compound, space group, observed, functional, result
CuS2Cl, P21/c, -, hybrid DFT (HSE06), calculated Eg (direct) 1.86 eV; calculated electronic band gap Eg with SOC included 1.85 eV
FeBAs2O6, C2/c, -, hybrid DFT (HSE06), calculated Eg (direct) 3.22 eV
C6H14N2, P2_1/c, -, r²SCAN+rVV10, calculated Eg (direct) 4.89 eV
AgLaSrS3, P2_1/m, -, hybrid DFT (HSE06), calculated Eg (direct) 2.37 eV; calculated electronic band gap Eg with SOC included 2.36 eV
MgBaF4, Cmcm, MgBaF4 (Cmc21): optical gap 9.5 eV (absorption onset from transmission and excitation spectra), hybrid DFT (HSE06), calculated Eg (direct) 9.41 eV; calculated electronic band gap Eg with SOC included 9.38 eV
CsYZnSe3, Cmcm, "band gap 2.41 eV ((010) face, optical)", vdW-DF2, calculated Eg (direct) 1.85 eV
Ca4AsSe2I, P2/m, -, hybrid DFT (HSE06), calculated Eg (direct) 1.28 eV; calculated electronic band gap Eg with SOC included 1.25 eV; calculated minimum direct band gap with spin-orbit coupling 1.25 eV
Mn2HgK3Cl9, P-3m1, -, hybrid DFT (HSE06), calculated Eg (direct) 2.86 eV; calculated electronic band gap Eg with SOC included 2.80 eV
Fr2KCrF6, Fm-3m, -, hybrid DFT (HSE06), calculated Eg (direct) 5.92 eV; calculated electronic band gap Eg with SOC included 5.84 eV
ScSiTe3, P-31m, -, hybrid DFT (HSE06), calculated Eg (direct) 1.67 eV; calculated electronic band gap Eg with SOC included 0.97 eV; calculated minimum direct band gap with spin-orbit coupling 1.52 eV
CsTl2VSe4, I-42m, -, hybrid DFT (HSE06), calculated Eg (direct) 2.40 eV; calculated electronic band gap Eg with SOC included 2.36 eV; calculated minimum direct band gap with spin-orbit coupling 2.36 eV
C8H8CdN4S2, C2/c, -, hybrid DFT (HSE06), calculated Eg (direct) 4.37 eV; calculated electronic band gap Eg with SOC included 4.37 eV
NbNaCs2OF5, I4mm, -, hybrid DFT (HSE06), calculated Eg (direct) 3.25 eV
GaHg2AgS4, Pmn2_1, -, hybrid DFT (HSE06), calculated Eg (direct) 1.28 eV; mass density 6.15 g cm⁻³; energy relative to the most stable decomposition products 1 meV/atom
RbBa2CrCl8, P-1, -, hybrid DFT (HSE06), calculated Eg (direct) 3.46 eV
PtRb2TeS, Imm2, -, hybrid DFT (HSE06), calculated Eg (direct) 2.63 eV; calculated electronic band gap Eg with SOC included 1.87 eV; calculated minimum direct band gap with spin-orbit coupling 2.41 eV